Simulation summary

Q: What does r²SCAN+rVV10 give for a-Ge₀.₂₅Sb₀.₁₇Te₀.₁₄Se₀.₄₄ (remark: a learned potential made the glass)?
A: The density is 4.98 g/cm³.

Task: estimate the RPBE result for Ni3Sn4 [C2/m].
Answer: volume 19 Å³ per atom
Experimentally, it has a volume of 17.86 Å³/atom (diffraction).